DFT results

LDA run on AlGaInO6Sc [R3, rhombohedral] finished: mean electron effective mass = 0.35 electron masses
HSE06 run on Co2Cs5O7 [Cmce, orthorhombic] finished: theoretical band gap = 2.80 eV
r2SCAN run on niobium indium carbide MAX phase [P6_3/mmc, hexagonal] finished: volume = 15.8 Å³ per atom
HSE06 run on TlAlF4 [Cmcm] finished: theoretical band gap = 5.24 eV
r2SCAN+rVV10 run on monoclinic gallium(III) sulfide finished: density = 3.65 g/cm³, energy above competing phases = -35 meV/atom [measured: density = 3.7 g/cm³ (monoclinic, 298 K)]
r2SCAN run on B4MnN2O5 [Imm2, orthorhombic] finished: density = 3.70 g/cm³, cohesive energy = 6.27 eV/atom
r2SCAN run on CuO3Rb3 [Cmcm, orthorhombic] (remark: the magnetic order is undecided) finished: largest atomic moment = 0.77 μB, magnetisation = 0.00 T, lead of parallel spins over the best other order = -1 meV per magnetic atom
PBEsol run on rhombohedral BTO [R3m, rhombohedral], under an applied pressure of 7.5 GPa finished: volume = 12.1 Å³ per atom [measured: BaTiO3 (R3m) at ambient pressure: volume = 12.84 Å³/atom (diffraction)]
r2SCAN+U run on CrF6FeRb2 [I4/mmm, tetragonal] finished: largest atomic moment = 3.40 μB, magnetisation = 0.00 T, lead of parallel spins over the best other order = -13 meV per magnetic atom
PBEsol run on Mo (molybdenum), +3% strain along [111], no Poisson relaxation finished: resistivity times mean free path, ρλ (in the basal plane) = 6.139 10⁻¹⁶ Ω m², resistivity times mean free path, ρλ (along c) = 6.082 10⁻¹⁶ Ω m², energy relative to the unstrained cell = 17.23 meV/atom, uniaxial stress, positive in tension = 11.06 GPa
r2SCAN run on BeSi3Ta2Zr3 [P6_3/mcm, hexagonal], without spin polarization finished: theoretical band gap = 0.00 eV
PBEsol run on C8HfNb8 [P-31m, trigonal], wavelength: 633, thickness: 10 finished: mean absorption of a small sphere in water from 400 to 700 nm = 15.2 μm² per μm³, mean absorption of a small sphere in water from 700 to 1350 nm = 3.8 μm² per μm³, mean ε2 of the transitions between bands from 800 to 2500 nm = 58.5
r2SCAN+rVV10 run on AgMgS3Sc [Imm2, orthorhombic] finished: density = 4.07 g/cm³, energy above competing phases = 38 meV/atom, cohesive energy = 4.56 eV/atom
r2SCAN+rVV10 run on Rb2Sb2Al2O7 [P-3m1] finished: mean electron effective mass = 0.68 electron masses
HSE06@PBE run on S3Sb4Te3, neutral Te vacancy (6-fold site) in a sheet, 20 atoms per supercell finished: electron affinity = 4.34 eV
PBEsol, quasi-harmonic to first order run on AcAlCaO4 [I4mm, tetragonal] finished: mean linear thermal expansion at 300 K by PBEsol = 10.6 10⁻⁶/K, mean linear thermal expansion from 300 to 1000 K by PBEsol = 11.9 10⁻⁶/K, mean Grüneisen parameter at 300 K by PBEsol = 1.83
PBEsol run on Ru2TaTi [P4/mmm, tetragonal] finished: resistivity times mean free path, ρλ (mean over directions) = 9.671 10⁻¹⁶ Ω m², resistivity times mean free path, ρλ (in the basal plane) = 10.79 10⁻¹⁶ Ω m², resistivity times mean free path, ρλ (along c) = 8.013 10⁻¹⁶ Ω m², Poisson's ratio (Hill average) = 0.351, longitudinal speed of sound in a polycrystal = 5.462 km/s, transverse speed of sound in a polycrystal = 2.618 km/s
HSE06 with charged-cell correction run on SiC (polytype 4H, dopant Al, dopant concentration 10^18.82/cm³, growth temp. 1600 °C, anion share 1) finished: acceptor level = 0.213 eV
GW (G₀W₀@PBE) run on BGaP2 [P-4m2, tetragonal], under an applied pressure of 1.5 GPa finished: theoretical smallest direct gap = 1.412 eV
GW (G₀W₀@PBE) run on BN [F-43m], -4.5% biaxial strain in the (001) plane, other dimensions held finished: theoretical band gap = 5.71 eV [measured: unstrained BN (cubic, F-43m): band gap = 6.17 eV (single crystal, indirect, derived from free exciton emission, cathodoluminescence)]
r2SCAN run on CaBeF4 (calcium fluoroberyllate) [I4_1/a, tetragonal] finished: density = 3.20 g/cm³, energy above competing phases = 12 meV/atom, cohesive energy = 5.46 eV/atom
r2SCAN run on KMnFeS3 [C2221] finished: volume = 26.4 Å³ per atom
PET-OMAD, anharmonic (SCPH) (on a structure that the potential relaxed and DFT didn't) run on LiCd4P3 [I-4m2], temperature: 300 finished: lowest static frequency in the superlattice at 300 K by SCPH in a learned potential = 13 cm⁻¹, static frequency of the softest mode that doubles the cell at 300 K by SCPH in a learned potential = 14 cm⁻¹, static frequency of the lowest optical mode at Γ, if it's polar, at 300 K by SCPH in a learned potential = 32 cm⁻¹, anharmonicity σ at 300 K by SCPH in a learned potential = 0.37, vibrational free energy at 300 K by SCPH in a learned potential = -37.4 meV per atom, temperature from which it is stable by SCPH in a learned potential = 0.0 K
PBE run on As2CoNiSr (100) [I-4m2, tetragonal], 6.0 Å thick layer finished: net magnetic moment = 0.00 μB per atom
LDA run on wurtzite magnesium telluride finished: volume = 32.9 Å³ per atom [measured: volume = 33.00 Å³/atom (diffraction)]
PBEsol run on Al2Ga2PSb3 on Ga3InAs4 at +1% strain, cation first finished: size of the barrier's strain = 2.35 %
r2SCAN run on PbPtSr3 [Pnma, orthorhombic] finished: density = 6.00 g/cm³, energy above competing phases = 42 meV/atom, cohesive energy = 3.53 eV/atom, states at Fermi level = 0.04 per eV per atom
r2SCAN+rVV10 run on PbSO4 [I41/a] finished: density = 6.45 g/cm³, energy above competing phases = 32 meV/atom, cohesive energy = 4.54 eV/atom [measured: PbSO4 (II): density = 6.2866 g/cm³ (298 K); PbSO4 (Pnma): cohesive energy = 2390.4 kJ/mol (298 K)]
G₀W₀@r2SCAN, before the exciton run on BrCs2N3 [P4/mbm, tetragonal] finished: theoretical band gap by G0W0, before the exciton = 6.88 eV
LDA run on InLiSb [F-43m, cubic] finished: formation energy = -0.10 eV per atom
rVV10 run on AlB3N4 [C2/m, monoclinic], biaxial ε_∥ = +1%, (001) plane finished: lattice constant a = 9.226 Å, lattice constant b = 5.323 Å, lattice constant c = 6.759 Å, density = 2.511 g/cm³, mean distance to the nearest neighbour = 1.509 Å, shortest distance from N to its first shell of neighbours = 1.452 Å
r2SCAN+rVV10 run on YCl3 (yttrium chloride) [P6_3/mmc, hexagonal] finished: volume = 31.6 Å³ per atom [measured: YCl3 (C2/m): volume = 31.05 Å³/atom (diffraction)]